DFT-r2SCAN gives Sr3Lu2Ag2O5Se2 (space group I4/mmm, #139) (at the lattice parameters of Sr3Sc2Ag2O5Se2) a lowest zone-center optical phonon frequency (negative if imaginary) of -64.77 cm-1, an average electronic part of the relative permittivity of 5.243 and a n_avg (long-wavelength limit, mean over directions) of 2.290.

DFT-r2SCAN predicts that a random solid solution of BaSrNb5O9 (space group P4/mmm, #123) has an E_form of -2.80 eV per atom.

diffusion Monte Carlo on cohesion (with LDA's fixed nodes, against r2SCAN+rVV10) predicts that LiHC2O2 (space group P21/c, #14) has a DMC correction to E_coh of -0.03 eV per atom.

DFT-r2SCAN gives MnRu5Al6 (space group Immm) a d ln M/d ln V of 0.77 and a bulk modulus (K) of 194 GPa.

r2SCAN+rVV10 gives BaTe2 (space group C2/m) an elastic tensor component C44 of 9.0 GPa, an elastic tensor component C55 of 19.6 GPa, an elastic tensor component C66 of 16.3 GPa, an elastic tensor component C15 of 7.1 GPa, an elastic tensor component C25 of 5.9 GPa and an elastic tensor component C35 of -21.9 GPa.

r2SCAN+U gives cubic CdMn7O12 a one-dimensional rms displacement of Cd atoms at 0 K of 0.046 Å, a one-dimensional rms displacement of Mn atoms at 0 K of 0.040 Å and a one-dimensional rms displacement of O atoms at 0 K of 0.060 Å.

r2SCAN+rVV10 predicts that CaLaBi6 (space group P4/mmm, #123) has a bulk resistivity times mean free path along the axis where the product is largest of 13.5 ×10⁻¹⁶ Ω m².

r2SCAN+rVV10 gives a neutral In vacancy in In2GaAs3 (space group I-4m2) (In-rich) (remark: ends as As on In's site beside a vacancy of As) a formation energy without structural relaxation of 4.16 eV.

LAK gives Sn2HfSSe5 (space group P3m1, #156) a computed band gap of 1.21 eV.

DFT-r2SCAN gives Cr3NbS8 (space group R-3m, #166) a d ln M/d ln V of 0.59 and a bulk modulus (K) of 50.9 GPa.

r2SCAN+rVV10 predicts that nitronium nitrate (N2O5) (space group P63/mmc) has a volume of 11.3 A^3/atom. As measured, it has a volume of 11.89 Å³/atom (diffraction).

DFT-PBEsol gives thortveitite-type Sc2Ge2O7 (remark: without LO-TO splitting) a highest optical phonon frequency at Γ of 992 cm-1.

r2SCAN with spin–orbit coupling predicts that hole carriers in AlTaO4 (space group Pbcn, #60) has a thermopower at 900 K for a doping level of 1e+18 cm⁻³ of 818 μV K⁻¹, a thermopower at 900 K for a doping level of 1e+19 cm⁻³ of 620 μV K⁻¹, a thermopower at 900 K for a doping level of 1e+20 cm⁻³ of 422 μV K⁻¹ and a thermopower at 900 K for a doping level of 1e+21 cm⁻³ of 231 μV K⁻¹.

PET-OMat-S (machine-learned potential) gives La2ZnCu (space group Amm2, #38) a Hill shear modulus of 10.01 GPa, an E_VRH of 27.84 GPa, a ν (Hill average) of 0.391, a polycrystalline longitudinal elastic wave velocity vl of 2.933 km/s, a transverse wave speed cT in a polycrystalline solid of 1.240 km/s and an elastic-constant Debye temperature TD of 141.0 K.

r2SCAN with HSE06's shift gives amorphous Ge21Sb18Te61 (remark: a learned potential made the glass) a refractive index at 1550 nm of 4.890.

DFT-r2SCAN gives NaMnO4 (space group P21/c) a mean atoms-in-molecules (AIM) basin volume for Na of 8.5 Å^3, a mean atoms-in-molecules (AIM) basin volume for Mn of 7.1 Å^3 and a mean atoms-in-molecules (AIM) basin volume for O of 17.0 Å^3.

r2SCAN+rVV10 shifted to the HSE06 gap gives Cs2NiFeS4 (space group Fddd) a RI at 589 nm (along a) of 2.49, a refractive index along the b axis at 589 nm of 2.89 and a refractive index at 589 nm for light polarized along c of 2.66.

DFT-HSE06 gives LiFeO2 (space group Fdd2) a largest site-resolved magnetic moment of 3.71 μB, a μ0M of 0.00 T and a magnetic energy difference ΔE = E_other − EFM (lowest-energy other order) of -288.5 meV per magnetic atom. When LiFeO2 (tetragonal, I41/amd) is measured, the ordered moment is 4.5 μB (for Fe, 77 K).

r2SCAN+U predicts that Zn2MnSbO6 (space group P1, #1) has a volume of 10.7 A^3/atom.

r2SCAN+rVV10 predicts that full-Heusler Co2MnGe(110) with a cubic NiMnSb(110) overlayer has a work of interfacial separation of 3.67 J m⁻², a minimum interfacial distance of 2.46 Å and a ΔΦ (NiMnSb relative to Co2MnGe) of -0.15 eV.

r2SCAN+U predicts that Cu2Fe2Ge4O13 (space group P21/m, #11) has a magnetization M of 0.00 μB/atom.

DFT-r2SCAN predicts that LaIr2Zn5 (space group Immm) has a nearest-neighbour bond length d(Ir–Zn) of 2.45 Å and a nearest-neighbour bond length d(La–Ir) of 3.04 Å.

r2SCAN+rVV10 with HSE06 band edges predicts that a Mg dopant on a Ga site in Bi3GaS6 (space group Cmc21, #36) (at the chemical potential limit most favorable to the defect) has a formation energy at the VBM for charge state +1 of 0.16 eV and a formation energy at the VBM for charge state -1 of 1.90 eV.

DFT-r2SCAN gives Ag2Al2TeS3 (space group C2) (remark: signs depend on the cell's orientation) a piezoelectric constant d14 of 1.2 pC/N, a piezoelectric constant d16 of 7.8 pC/N, a piezoelectric constant d21 of 7.7 pC/N, a piezoelectric constant d22 of -0.1 pC/N, a piezoelectric constant d23 of -5.6 pC/N and a piezoelectric constant d25 of -2.3 pC/N.

r2SCAN+rVV10 with HSE06 band edges predicts that a vacant Sb site in MgGeSb2 (space group I-42d, #122) has a number of singly occupied orbitals in the -1 charge state of 0.00 and a number of singly occupied orbitals in the -2 charge state of 1.

r2SCAN+U predicts that a (010)-oriented surface of ε-Fe2O3 (top layer O, then half a plane of O and Fe) has a surface energy σ of 1.27 J m⁻². Experimentally, Fe2O3 (R-3c) has a mean surface energy of 1.357 J/m².

DFT-r2SCAN gives MoSi2-type Ti2Zn (remark: metallic, and in good metals electrons carry most of the heat) an electronic thermal conductivity from the Wiedemann–Franz law at 300 K of 16 W m⁻¹ K⁻¹, a ratio of bulk modulus to shear modulus of 2.04, a longitudinal wave velocity of 6.04 km/s, a S-wave velocity VS of 3.28 km/s, an average sound velocity of 3.66 km/s, a Debye temp. of 432 K and a theoretical minimum κL of 1.1 W m⁻¹ K⁻¹.

DFT-r2SCAN gives TaVRh (space group P4mm) a tantalum 5d density of states at the Fermi energy per eV per tantalum atom of 0.56, a vanadium 3d density of states at the Fermi energy per eV per vanadium atom of 0.79 and a rhodium 4d density of states at the Fermi energy per eV per rhodium atom of 0.29.

rVV10 predicts that W2N3 (space group P63/mmc) (+3.6% uniaxial strain along [0001]) has a D(E) averaged from about 0.2 eV below to about 0.2 eV above EF of 0.407 states/eV per atom, a total energy per atom referenced to zero strain of 3.907 meV atom⁻¹ and a σ (uniaxial, tension positive) of 2.575 GPa.

DFT-r2SCAN gives CuBe2GaS4 (space group I-42m, #121) (at a temperature of 600 K) a cubic anharmonic force as a percentage of the harmonic force at classical thermal displacements of 24, a four-phonon percentage of the total scattering rate of heat-carrying phonons of 18 and a percentage contribution of tunneling to thermal conductivity of 3.

DFT-r2SCAN predicts that a (110)-oriented surface of CaB3O5(OH) (space group Pna21, #33) (top layer H, then O and H) has an outward displacement of the outermost H atoms relative to the slab centre of 0.00 Å.

DD-r2SCANH with spin-orbit coupling predicts that InGaF4 (space group Pnma, #62) has a computed band gap of 4.36 eV.